Calculated properties

SrAu2Sn2 in I4/mmm by r2SCAN → resistivity ρ at 300 K 20 uOhm cm
Sc2HfB6 in P6/mmm, no. 191 by r2SCAN → resistivity ρ at 300 K 9 uOhm cm
Sc2MoC2 in C2/c by PBEsol → resistivity ρ at 300 K 37 uOhm cm
MgAl2Si2 in P-3m1 by r2SCAN → resistivity ρ at 300 K 72 uOhm cm
YRu4P12 in Im-3 by r2SCAN → resistivity ρ at 300 K 260 uOhm cm
PaUTi in P-3m1, no. 164 by r2SCAN → resistivity ρ at 300 K 40 uOhm cm
YNi4Si in Cmmm, no. 65 by r2SCAN → resistivity ρ at 300 K 15 uOhm cm
hcp Os by PBEsol + spin-orbit coupling → resistivity ρ at 300 K 8 uOhm cm; vs expt.: resistivity = 8.1 μΩ cm (polycrystal, 273 K, handbook value)
TiRh2Sn in I4/mmm by PBEsol → resistivity ρ at 300 K 43 uOhm cm
Zr3IrRhNiAl3 in P-6, no. 174 by r2SCAN → resistivity ρ at 300 K 44 uOhm cm